First-principles data

Pt9Pd2Fe (#123) by r2SCAN => nearest neighbours (Fe–Pt) 2.72 Å, nearest neighbours (Pt–Pt) 2.72 Å, nearest neighbours (Pd–Pt) 2.77 Å
TiSi2-type titanium digermanide, dilute Ru impurity by r2SCAN (remark: it replaces Ti) => heat of solution at saturation 0.92 eV, change of volume -4.2 Å³ per solute atom
UCrBr6 (#12) by r2SCAN+U+rVV10 => layer thickness between outermost nuclei 3.70 Å, layer strain when freed 0.0 %, layer spacing in the crystal 5.72 Å, shortest contact between layers 3.88 Å
CsSmP4O12 (P21/c) by r2SCAN shifted to the HSE06 gap => refractive index at long wavelengths 1.63, electronic permittivity 2.64, refractive index at 589 nm 1.64, birefringence at long wavelengths 0.008, birefringence at 589 nm 0.009, Abbe number 78
Cd2UO5 (#15), +3% biaxial (001) strain at constant perpendicular cell length by PBEsol => lowest optical phonon at the zone centre (negative if imaginary) 43.50 cm⁻¹, mean electronic relative permittivity 5.014, long-wavelength refractive index (mean over directions) 2.239
Zn2RuSc (#139) by r2SCAN => energy of the cheapest swap of two unlike atoms 1.62 eV
C12H12N2O2S2 (P21/c) by r2SCAN+rVV10 => electrons per atom (filled shells, C 2p) 2.8, band centre from the valence band top (filled shells, C 2p) -5.39 eV, electrons per atom (filled shells, H 1s) 0.7, band centre from the valence band top (filled shells, H 1s) -6.21 eV, electrons per atom (filled shells, O 2p) 4.6, band centre from the valence band top (filled shells, O 2p) -2.62 eV
LiPdF4 (P21/c) by r2SCAN shifted to the HSE06 gap => onset of direct absorption at 1 per μm 2.89 eV, theoretical onset above band gap 0.08 eV, onset of direct absorption at 10 per μm 3.03 eV, direct absorption at 589 nm 0.00 per μm, efficiency of an ideal solar cell 0.5 μm thick by direct absorption 5.7 %
RuTeCl (#2), P-1 ordering, 62% unlike pairs by r2SCAN+rVV10 (remark: doubtful: the gap is so narrow that the bands may be inverted) => electron effective mass 2.90 electron masses
elemental chromium (#223), absolute temperature 600 K by r2SCAN (remark: metallic, and in good metals electrons carry most of the heat; by r2SCAN, their part is 34 W/(m K) at 300 K; the lattice part leaves out scattering by electrons, so may be too high) => lattice thermal conductivity 50 W/(m K), isotopically pure lattice thermal conductivity 55 W/(m K), lattice thermal conductivity in 100 nm grains 33 W/(m K), lattice thermal diffusivity 14 mm²/s, isochoric heat capacity 3.50 MJ/(m³ K), heat capacity weighted anharmonic linewidth percent of frequency 0.22
Pd3NiTiZr2As4 (#6) by r2SCAN => field gradient Vzz (Ti) -1.51 ×10²¹ V/m², field gradient's asymmetry (Ti) 0.01, quadrupole coupling size (Ti) 8.99 MHz, highest NQR line (Ti) 1.93 MHz, field gradient Vzz (Ni) -1.84 ×10²¹ V/m², field gradient's asymmetry (Ni) 0.82
tausonite (strontium titanium trioxide), titanium interstitial by DD-RSH-CAM (remark: The perfect crystal gains by a distortion that a defect or a carrier set off in the larger supercell, so it is probably unstable at 0 K, and these numbers are for the undistorted form) => transition level above valence band (+4/+3) 2.83 eV, transition level below conduction band (+4/+3) 1.43 eV
Ir2ZnTe4 (#227) by r2SCAN+rVV10 => highest phonon frequency 209 cm-1, mean phonon frequency 144 cm-1, Debye temperature of the mean phonon frequency 277 K, widest phonon gap 0 cm-1, zero point energy 26.8 meV/atom, isochoric specific heat at 298 K 0.174 J/(g K)
MnTa, thin (110)-oriented layer, thickness ≈ 13 Å, Ru substituted for the outermost Mn by PBEsol => work function 4.88 eV
P42/m La2Pd2O5(100) on I41/a SrZnF4(101) by r2SCAN+rVV10 => work of separation 1.54 J/m², shortest distance across 1.85 Å, interface dipole -0.60 eV
Sn2CdBeAs4 (#82) by r2SCAN => bulk modulus 61 GPa
SrMn2P4O14 (#2), absolute temperature 600 K by r2SCAN+U => lattice thermal conductivity within one 100 nm grain (a) 1.8 W/(m K), lattice thermal conductivity within one 100 nm grain (b) 1.7 W/(m K), lattice thermal conductivity within one 100 nm grain (c) 1.3 W/(m K)
Al2GaIr2NiZr3 (#38) by r2SCAN => elastic constant (C44) 80.8 GPa, elastic constant (C55) 101 GPa, elastic constant (C66) 103 GPa
GaAlRu (#43) by PET-OMat-S+D3(BJ) (machine-learned potential) => transverse speed of sound in a polycrystal 3.391 km/s, elastic Debye temperature 469.4 K
TcTi2O6 (#10) by r2SCAN => shear modulus 95 GPa, Young's modulus 249 GPa
ordered CdGe0.5Si0.5N2 (#121) by PBEsol => hole mass (harmonic mean over directions) 1.388 m_e
Nb4SiSe8 (#160) by r2SCAN => shear modulus 40.3 GPa, Young's modulus 101 GPa, Poisson ratio 0.26, density 5.97 g/cm³, hydrostatic bulk modulus 70.0 GPa, universal anisotropy index 0.04
SiO2(100) (P4_12_12) grown on ZnTe(110) (F-43m) by r2SCAN+rVV10 => shortest distance across 1.84 Å
Ag2BaGeSe4 (#23) by r2SCAN+rVV10 => volume 26.4 Å³ per atom; vs expt.: volume 26.44 Å³/atom (diffraction)
Rh2YSi (#63) by r2SCAN => volume 17.5 Å³ per atom
cubic potassium metatantalate by PBE+D3 => theoretical least direct gap 2.81 eV; vs expt.: smallest direct gap 4.15 eV (295 K, spectroscopic ellipsometry)
Co3FeSi4 (01-12) (#146), Si-terminated, with CoSi and Co beneath and, on the other side, Si-terminated, with CoSi and Fe beneath by r2SCAN => mean surface energy 2.11 J/m², mean tensile surface stress averaged over directions 2.7 N/m
Pd5Te4 (#25), wavelength: 633, thickness: 10 by r2SCAN => least plasma energy over polarisations 2.80 eV, ratio of the second-greatest to the greatest of the three principal plasma energies 0.81, reflectance at 633 nm 58 %, plasmonic quality −ε1/ε2 at 633 nm 0.58, lightness L* 76, redness a* 3
Hf4Ge2CN (#164) by r2SCAN => permittivity at 633 nm (ε1) -0.84, permittivity at 633 nm (ε2) 17
TlAgCaF6 (P42nm) by r2SCAN => energy above hull 49 meV/atom, cohesive energy 3.90 eV/atom, density 5.23 g/cm³, formation energy with spin-orbit coupling -2.514 eV/atom
InAg2CsS3 (#14) by r2SCAN+rVV10 => energy of the cheapest swap of two unlike atoms 1.26 eV
ZrCdSi2O7 (#5) by MACE-MPA-0 (machine-learned potential) => volume 12.8 Å³ per atom